Calculated properties

1T-titanium disulfide by HSE06+D3(BJ) => calculated minimum direct energy gap 1.155 eV
CsHg₂GaSe₄ (0 0 1) [I222, #23], 13.7 Å film by HISS => calculated minimum direct energy gap 2.939 eV
anatase (titanium dioxide), (1 0 1) facet, 10.5 Å film by HSE12s => calculated minimum direct energy gap 5.025 eV [experiment: bulk TiO2 (anatase, I41/amd): smallest direct gap 3.98 eV (experiment quoted from earlier work)]
Cu₂HgSiS₄ [I-42m, #121], on the lattice of Cu2HgGeS4 by HSE06 => calculated minimum direct energy gap 1.518 eV
ilmenite-type zinc metastannate [R-3, #148], +1% uniaxial strain along [0001] by PBE0@PBE => calculated minimum direct energy gap 4.128 eV [experiment: unstrained ZnSnO3 (R-3): band gap 3.7 eV (powder, optical absorption)]
LuAt3 [Cmcm], on the lattice of LaAt3 by DD-r²SCANH => calculated minimum direct energy gap 2.613 eV
Lu₂OSeF₂ [R-3m, #166] by HSE12+SOC => calculated minimum direct energy gap 3.963 eV
ordered Ba₀.₅Sr₀.₅Cl₂ [P4/mmm, #123], +2.4% biaxial strain in the (110) plane by HSE06 => calculated minimum direct energy gap 6.377 eV, hole conductivity effective mass (directional harmonic mean) 1.096 mₑ, strain energy Es 7.284 meV atom⁻¹, mean biaxial stress (tension positive) 1.548 GPa
ordered Cd₀.₂₅Hg₀.₂₅Zn₀.₅Se [P-42m, #111] by PBEsol => calculated minimum direct energy gap 0.293 eV
In₂C₃N₆ [C2/m, #12], +1.5% uniaxial strain along [100] by evGW0@PBEsol => calculated minimum direct energy gap 3.225 eV
MgLa2SiO6 [I4/m], -2.4% biaxial strain in the (001) plane by LDA => calculated minimum direct energy gap 3.323 eV
ordered Cd₀.₄Zn₀.₆S₀.₄Se₀.₆ [R3m, #160] by HSE06 => calculated minimum direct energy gap 1.771 eV
KCoSe2 [R3m] by r²SCAN+rVV10 => calculated minimum direct energy gap 1.218 eV
Na4HgP2 [R-3m], -0.75% uniaxial strain along [0001] by HSE06@PBE => calculated minimum direct energy gap 1.858 eV
Ba₂Ti₂SnO₈ [C2/m, #12] by LC-ωPBE => calculated minimum direct energy gap 10.05 eV
Sb8SeS5Te6 [Pm] by LC-ωPBE => calculated minimum direct energy gap 3.826 eV
InSe [C2/m], -2% uniaxial strain along [100] by HISS (remark: doubtful: the k-points may have missed a band edge, or a crossing of bands) => calculated minimum direct energy gap 2.459 eV [experiment: unstrained InSe (rhombohedral, R3m): smallest direct gap 1.35 eV]
ordered La₂Si₀.₅Ge₀.₅Br₂ [P2/m, #10], +3.6% shear strain between [100] and [010] by HSE06+D3 => calculated minimum direct energy gap 0.633 eV, strain energy Es 3.418 meV atom⁻¹, shear stress 0.894 GPa
C3H3BrN2O3 [P21/m] by HSE06+D3(BJ) => calculated minimum direct energy gap 4.204 eV
CdIn2GeSbAs3 [Cm], -0.75% uniaxial strain along [010] by HSE06 => calculated minimum direct energy gap 0.309 eV
Pb₂ZnI₆ [P-31m, #162] by rVV10 => calculated minimum direct energy gap 2.087 eV
thoreaulite (Ta₂SnO₆), +2% uniaxial strain along [010] by DD-r²SCANH => calculated minimum direct energy gap 3.657 eV
KTlCu4Nb2S8 [Pm] by HSE06 => calculated minimum direct energy gap 2.583 eV
baddeleyite-type NbNO [P21/c] by HSE06 => calculated minimum direct energy gap 2.934 eV [experiment: NbNO (P21/c): band gap 2.1 eV (film)]
C₂₆H₁₆O₂ [P2₁/c, #14], at 1.5 GPa by r²SCAN+D3(BJ) => calculated minimum direct energy gap 1.851 eV
MgCdZnO3 [P3m1], at 5 GPa by HSE06 => calculated minimum direct energy gap 1.894 eV
lanthanum fluoride selenide (LaSeF) [R-3m, #166] by LC-ωPBE => calculated minimum direct energy gap 8.428 eV [experiment: LaSeF (P4/nmm): band gap 2.2 eV]
Zn₂NBr (1 0 0) [Pna2₁, #33], 6.2 Å film by PBEsol => calculated minimum direct energy gap 2.136 eV [experiment: bulk Zn2NBr (Pna21): band gap 3.28 eV]
In2Ga4PSb5 [Cm] by HSE06 => calculated minimum direct energy gap 0.472 eV
Zr2I4BrCl [Pm] by vdW-DF-C09 (remark: doubtful: the gap is so narrow that the bands may be crossed or inverted) => calculated minimum direct energy gap 0.195 eV
In₅NPSb₃ [Cm, #8] by r²SCANh (remark: doubtful) => calculated minimum direct energy gap 0.235 eV
PdPtSe₂ [Pmmm, #47], on the lattice of PdPtS2 by HSE06 (remark: doubtful) => calculated minimum direct energy gap 1.260 eV